PET-OMat-S (machine-learned potential) gives In$_{2}$CdCo$_{6}$Sc$_{3}$ (C2/m) a formation enthalpy of -0.14 eV atom⁻¹. r2SCAN+rVV10 gives Y$_{5}$SiTe$_{4}$ (I4/m) an elastic stiffness constant C$_{11}$ of 134 GPa, an elastic stiffness constant C$_{12}$ of 37.9 GPa, an elastic stiffness constant C$_{13}$ of 20.2 GPa, an elastic stiffness constant C$_{33}$ of 168 GPa, an elastic stiffness constant C$_{44}$ of 24.7 GPa and an elastic stiffness constant C$_{66}$ of 33.6 GPa. DFT-r2SCAN gives Pt8InGa2 (C2/m) a plasma energy of 3.86 eV, an RMS Fermi velocity of 3.99 ×10⁵ m/s, a λ × ρ$_{0}$ of 14.7 ×10⁻¹⁶ Ω m², a smallest principal plasma frequency of 3.46 eV, a largest principal value of ω$_{p}$ of 4.39 eV and a ρλ along the most favorable axis of 11.8 ×10⁻¹⁶ Ω m². DFT-r2SCAN gives Ba2YZrO6 (Fm-3m) a reflectance at a wavelength of 450 nm of 9 %, a reflectance at a wavelength of 550 nm of 7 %, a reflectance at a wavelength of 633 nm of 7 % and a reflectance at a wavelength of 650 nm of 6 %. DFT-r2SCAN gives Pd$_{6}$As (P4/mmm) a volume of 15.6 Å³ per atom. DFT-r2SCAN predicts that Zr$_{3}$HfCN$_{3}$ (Pmm2) has an EPC constant λ of 0.635 and a mean free path l$_{e}$ of conduction electrons at 300 K of 6.185 nm. MS2 predicts that Pd$_{3}$NbGe$_{2}$ (P6$_{3}$/mmc) (fixed NbNi$_{3}$Ge$_{2}$ cell) has a computed E$_{g}$ of 0.00 eV. DFT-r2SCAN gives RhSbS (Pca2$_{1}$) an energy separation ΔE to the next valence band of 0.00 eV. DFT-HSE06 gives K2Ni(NO3)4 (Cc) a computed E$_{g}$ (direct) of 4.99 eV. DFT-r2SCAN gives Hf$_{4}$Sc$_{3}$ (P6$_{3}$/m) a 400–700 nm absorption cross section per volume of a sphere in water in the small-particle limit of 14 μm²/μm³ and a 700–1350 nm absorption cross section per volume of a sphere in water in the small-particle limit of 5.6 μm²/μm³. DFT-HSE06 gives NbScSr$_{2}$O$_{6}$ (R-3) a computed direct band gap of 4.735 eV. DFT-r2SCAN predicts that AgCu$_{2}$Mg$_{2}$Sc$_{5}$ (P4/mbm) has a mean Bader atomic volume of scandium of 14.3 Å^3, a mean Bader atomic volume of magnesium of 16.9 Å^3, a mean Bader atomic volume of copper of 34.2 Å^3 and a mean Bader atomic volume of silver of 35.8 Å^3. DFT-HSE06 predicts that Ba$_{4}$AsS$_{2}$Br (P2/m) has a computed E$_{g}$ (direct) of 0.97 eV and a computed band gap with SOC of 0.94 eV. DFT-r2SCAN gives Bf-titanium monoboride a mean imaginary dielectric constant ε₂ due to interband transitions at wavelengths of 800 to 2500 nm of 14. DFT-r2SCAN predicts that Mn$_{4}$WV (F-43m) has a slope of ln(magnetic moment) vs. ln(volume) of 3.53 and a bulk modulus B of 140 GPa. DFT-r2SCAN predicts that Sn$_{2}$IrCa$_{2}$ (C2/m) has a 400–700 nm absorption cross section per volume of a sphere in water in the small-particle limit of 20 μm²/μm³ and a 700–1350 nm absorption cross section per volume of a sphere in water in the small-particle limit of 8.1 μm²/μm³. MACE-MPA-0 (machine-learned potential) gives KCd2InTeSe3 (Cm) a Hill-averaged shear modulus G$_{H}$ of 7.06 GPa, a VRH Young's modulus of 19.31 GPa, a highest Γ-point phonon frequency of the simulation cell of 198.2 cm-1, an isotropic Poisson ratio (VRH) of 0.368, an isotropic aggregate V$_{P}$ of 2.728 km s⁻¹ and a speed of sound (shear waves, polycrystal) of 1.248 km s⁻¹. DFT-r2SCAN gives jeppeite (potassium hexatitanate) a volume of 12.7 Å³ per atom. When K2Ti6O13 (C2/m) is measured, the volume is 12.73 Å³/atom (diffraction). DFT-r2SCAN predicts that Sn$_{2}$PdNiLa (P4/nmm) has a number of 5d electrons per lanthanum atom in filled states of 2.2, a La 5d-band center vs. E$_{F}$ (occupied states) of -2.29 eV, a number of 4f electrons per lanthanum atom in filled states of 0.2, a La 4f-band center vs. E$_{F}$ (occupied states) of -1.70 eV, a number of 3d electrons per nickel atom in filled states of 8.9 and a Ni 3d-band center vs. E$_{F}$ (occupied states) of -1.86 eV. DFT-r2SCAN gives Au$_{6}$Ba$_{2}$GeSi (C2/m) a worst-axis resistivity scaling figure of merit ρ$_{0}$ × λ of 20.0 ×10⁻¹⁶ Ω m². r2SCAN+rVV10 predicts that HfPb$_{3}$Tl$_{2}$Se$_{6}$ (C2/m) has a number of 5d electrons per hafnium atom in filled states of 2.6, a number of 4p electrons per selenium atom in filled states of 4.6 and a barycentre of the filled part of the Se 4p band referenced to the valence band edge E$_{v}$ of -2.71 eV. DFT-r2SCAN gives TiNiPd2 (P4/mmm) a lowest Γ-point phonon frequency excluding acoustic modes (imaginary reported as negative) of 129.6 cm-1. r2SCAN+SOC gives Bi$_{2}$RuNiZr$_{2}$ (I-42d) (remark: The undoped crystal's own electrons and holes change the coefficient by 10 μV/K or more up to 10¹⁸ per cm³ at 600 K and up to 10¹⁹ at 900 K, and the second set's often at heavier doping and lower temperature too. Those values, of which some even have their sign reversed, hang on the gap, and on giving electrons and holes the same relaxation time. HSE06 gives these bands a gap of 0.67 eV) a σ/τ (undoped, 300 K) of 6e-05 ×10¹⁸ per Ω m s, a σ/τ (undoped, 600 K) of 0.031 ×10¹⁸ per Ω m s and a σ/τ (undoped, 900 K) of 0.36 ×10¹⁸ per Ω m s. TASK predicts that MoN$_{2}$ (molybdenum dinitride) (P-6m2) has a computed E$_{g}$^dir − E$_{g}$ (TASK) of 0.26 eV. DFT-r2SCAN gives the (10-11) surface of Nb2NiAl3 (P63/mmc) (ending in half a plane of Ni over 2 Al) a mean tensile surface stress (τ$_{11}$ + τ$_{22}$)/2 of 2.3 N/m. DFT-HSE06 predicts that the Pt$_{5}$Ir$_{4}$ (100) surface (I4/mmm) (8.2 Å slab) has a density of electronic states g(E) within roughly 0.2 eV on either side of the Fermi level of 0.925 states/eV per atom. r2SCAN+rVV10 predicts that IrLa$_{4}$AsTe$_{2}$ (P2/m) has an elastic stiffness constant C$_{11}$ of 113 GPa, an elastic stiffness constant C$_{12}$ of 36.7 GPa, an elastic stiffness constant C$_{13}$ of 46.6 GPa, an elastic stiffness constant C$_{22}$ of 99.0 GPa, an elastic stiffness constant C$_{23}$ of 43.0 GPa and an elastic stiffness constant C$_{33}$ of 98.0 GPa. r2SCAN+rVV10 predicts that ZnCd$_{2}$MgSO$_{3}$ (Pm) has a volume of 15.6 Å³ per atom. DFT-r2SCAN gives NiGaCr4S8 (F-43m) a slope of ln(magnetic moment) vs. ln(volume) of 0.59 and a bulk modulus B of 92.8 GPa. DFT-r2SCAN predicts that Gd$_{3}$Si$_{2}$S$_{8}$Br (C2/c) has a ratio of bulk to shear moduli (K/G) of 3.01, a v$_{l}$ of 4.19 km s⁻¹, a shear wave velocity of 2.01 km s⁻¹, an average sound velocity of 2.26 km s⁻¹, a Debye temperature (Θ$_{D}$) of 239 K and a minimum lattice thermal conductivity of 0.57 W/m-K. DFT-r2SCAN predicts that La2PdCu3 (Fmmm) has an interband imaginary permittivity ε″ at 3 eV of 11 and an interband imaginary permittivity ε″ at 5 eV of 5.5. r2SCAN+rVV10 gives YbGeTe$_{3}$ (P-31m) a plasma energy of 1.37 eV, an RMS Fermi velocity of 1.59 ×10⁵ m/s, a λ × ρ$_{0}$ of 54.6 ×10⁻¹⁶ Ω m², a smallest principal plasma frequency of 1.18 eV, a largest principal value of ω$_{p}$ of 1.45 eV and a ρλ along the most favorable axis of 50.4 ×10⁻¹⁶ Ω m².